Simulation summary

When CuCaBaTe₃ (space group Cmcm) is calculated with r2SCAN+rVV10, the E above hull is 70 meV per atom, the E_coh is 3.98 eV atom⁻¹, the D(E_F) is 0.53 per eV per atom, the bare Sommerfeld coefficient is 7.56 mJ/(mol K²), the ρ is 5.53 g/cm³ and the formation enthalpy with spin-orbit coupling is -1.304 eV atom⁻¹.
We ran r2SCAN+U on Mn₁₂O₁₇F₇ (space group P1) and found that its E above hull is 62 meV per atom, its D(E_F) is 0.04 per eV per atom, its bare Sommerfeld coefficient is 3.6 mJ/(mol K²) and its ρ is 4.85 g/cm³.
We ran PBEsol+DMFT on Pd₂Ni₂Ba₂Sb₃ (space group I4̄m2) (with the lattice vectors of Ba₂Pt₂Pd₂Sb₃) (remark: doubtful: differences from other cells or methods may come from unequal k-meshes, smearings or other settings) and found that its coefficient of the T-linear term in the electronic heat capacity is 44.694 mJ/(mol K²).
We ran DFT (PBEsol) on In₂Ag (space group Fm3̄m) and found that its lowest zone-center optical phonon frequency (negative if imaginary) is 106.4 cm-1, its average linear CTE at room temperature is 19.56 ppm/K, its mean Gruneisen parameter ⟨γ⟩ (300 K) is 1.953, its C_p at room temperature is 76.59 J/(mol K) and its S(298.15 K) is 141.45 J/(mol K).
When NiCuTe (space group F4̄3m) is calculated with r2SCAN meta-GGA, the E above hull is 63 meV per atom, the E_coh is 3.67 eV atom⁻¹, the D(E_F) is 0.51 per eV per atom, the bare Sommerfeld coefficient is 3.57 mJ/(mol K²), the ρ is 8.39 g/cm³ and the formation enthalpy with spin-orbit coupling is -0.059 eV atom⁻¹.
We ran r2SCAN meta-GGA on CaV2O6 (space group C2/m) and found that its C_V at 50 K is 23.4 J/(mol K), its C_V at 100 K is 66.6 J/(mol K), its C_V at 200 K is 129.6 J/(mol K), its C_V at 298 K is 163.8 J/(mol K), its C_V at 600 K is 203.4 J/(mol K) and its C_V at 1000 K is 216.0 J/(mol K). Experimentally, CaV2O6 (C2/m) has a heat capacity of 170.75 J/(mol K) (298 K).
When V₂ZrCaO₈ (space group I4̄m2) is calculated with r2SCAN, harmonic, the first phonon band gap edge ratio from r2SCAN (upper/lower, 1 when there is no gap) is 1.06, the vibrational zero-point energy at the r²SCAN level is 74.0 meV per atom and the harmonic vibrational entropy at 298 K from r2SCAN is 221 J/(mol K).
When Ru₆Li₂NaO₁₂ (space group P6̄) is calculated with r2SCAN meta-GGA, the E above hull is 46 meV per atom, the E_coh is 4.93 eV atom⁻¹, the D(E_F) is 0.32 per eV per atom, the bare Sommerfeld coefficient is 15.8 mJ/(mol K²) and the ρ is 6.57 g/cm³.
When Ir₁₂Zr₄B₁₅ (space group P1̄) is calculated with r2SCAN meta-GGA, the E above hull is 0.0 meV per atom, the E_coh is 7.08 eV atom⁻¹, the D(E_F) is 0.18 per eV per atom, the bare Sommerfeld coefficient is 12.7 mJ/(mol K²), the ρ is 13.52 g/cm³ and the formation enthalpy with spin-orbit coupling is -0.575 eV atom⁻¹.
We ran r2SCAN meta-GGA on Rh₄Ni₅Co (space group C2/m) and found that its E above hull is 21 meV per atom, its E_coh is 4.96 eV atom⁻¹, its D(E_F) is 0.87 per eV per atom, its bare Sommerfeld coefficient is 20.5 mJ/(mol K²) and its ρ is 10.46 g/cm³.
We ran r2SCAN+rVV10 on amorphous HfO₂-Nb₂O₅ (molar ratio 87:13) (remark: a learned potential made the glass) and found that its S_vib(300 K) is 2.41 k_B per atom and its ZPVE is 68.9 meV per atom.
We ran r2SCAN meta-GGA on Al₃Co₂Fe₃ (space group R3m) and found that its E above hull is 112 meV per atom, its E_coh is 4.53 eV atom⁻¹, its D(E_F) is 0.31 per eV per atom, its bare Sommerfeld coefficient is 5.84 mJ/(mol K²) and its ρ is 6.58 g/cm³.
We ran r2SCAN meta-GGA on In₂Ti₂Mg (space group P4/mbm) and found that its E above hull is 167 meV per atom, its E_coh is 3.22 eV atom⁻¹, its D(E_F) is 0.57 per eV per atom, its bare Sommerfeld coefficient is 6.70 mJ/(mol K²) and its ρ is 5.58 g/cm³.
We ran r2SCAN meta-GGA on PtFeSc₄ (space group C2/c) and found that its E above hull is 107 meV per atom, its E_coh is 4.87 eV atom⁻¹, its D(E_F) is 0.68 per eV per atom, its bare Sommerfeld coefficient is 9.60 mJ/(mol K²), its ρ is 5.88 g/cm³ and its formation enthalpy with spin-orbit coupling is -0.456 eV atom⁻¹.
When Mo₃FeCa₂O₁₂ (space group C2/c) is calculated with harmonic phonons (r2SCAN+U, with PBEsol+U's Born charges), the phonon entropy at 298 K calculated with r²SCAN+U is 371 J/(mol K), the harmonic lattice specific heat at T = 298 K at the r²SCAN+U level is 337 J/(mol K), the wavenumber of the softest cell-doubling mode from r²SCAN+U (negative when imaginary) is 17 cm-1, the first phononic bandgap edge ratio f_upper/f_lower from r2SCAN+U (1 when there is no gap) is 1.58, the r2SCAN+U maximum zone-center phonon frequency without the nonanalytic correction is 905 cm-1 and the frequency of the most unstable phonon mode from r²SCAN+U (negative, or 0 if all modes are stable) is 0 cm-1.
When post-aragonite BaCO₃ is calculated with r2SCAN meta-GGA, the S_vib(50 K) is 12.5 J/(mol K), the S_vib(100 K) is 38.0 J/(mol K), the S_vib(200 K) is 80.0 J/(mol K), the S_vib(298 K) is 110.5 J/(mol K), the S_vib(600 K) is 176.0 J/(mol K) and the S_vib(1000 K) is 232.5 J/(mol K). Experiment gives BaCO3 (Pnma) a standard entropy of 112.1 J/(mol K) (298.15 K, evaluated compilation).
We ran r2SCAN, harmonic on ordered Hf₀.₅Zr₁.₅C (space group R3̄m) and found that its first phonon band gap edge ratio from r2SCAN (upper/lower, 1 when there is no gap) is 1.97, its vibrational zero-point energy at the r²SCAN level is 55.8 meV per atom and its harmonic vibrational entropy at 298 K from r2SCAN is 70.2 J/(mol K).
When Pd₅NiTi₂ (space group I4/mmm) is calculated with PBEsol+DMFT, the coefficient of the T-linear term in the electronic heat capacity is 7.760 mJ/(mol K²).
When Ga₄Eu₃Ge₆ (space group C2/m) is calculated with r2SCAN meta-GGA, the E above hull is 0.0 meV per atom, the E_coh is 3.68 eV atom⁻¹, the D(E_F) is 0.21 per eV per atom, the bare Sommerfeld coefficient is 6.4 mJ/(mol K²) and the ρ is 6.85 g/cm³.
We ran PBEsol+DMFT on HNiSe₂ (space group Pmn2₁) (with the lattice vectors of HNiS₂) and found that its coefficient of the T-linear term in the electronic heat capacity is 3.760 mJ/(mol K²).
When MnCoSi2 (space group P4/mmm) is calculated with r2SCAN meta-GGA, the E above hull is 99 meV per atom, the E_coh is 4.64 eV atom⁻¹, the D(E_F) is 0.15 per eV per atom, the bare Sommerfeld coefficient is 1.44 mJ/(mol K²) and the ρ is 6.82 g/cm³.
We ran PBEsol+DMFT on CoFeB₂ (space group P2₁/m) (P21/m ordering, 40% unlike pairs) and found that its coefficient of the T-linear term in the electronic heat capacity is 16.312 mJ/(mol K²).
When Ti₆O (space group Cmmm) is calculated with PBEsol+DMFT, the coefficient of the T-linear term in the electronic heat capacity is 17.206 mJ/(mol K²).
We ran r2SCAN meta-GGA on Au-substituted Pt₃Al (12 of 24 Pt sites) (remark: it fails the test of stability) and found that its relative formation volume ΔV_f/V_elements is -3.49 %, its ΔH_f is -0.5169 eV/atom and its energy with respect to the most stable combination of other phases is 0.1021 eV/atom.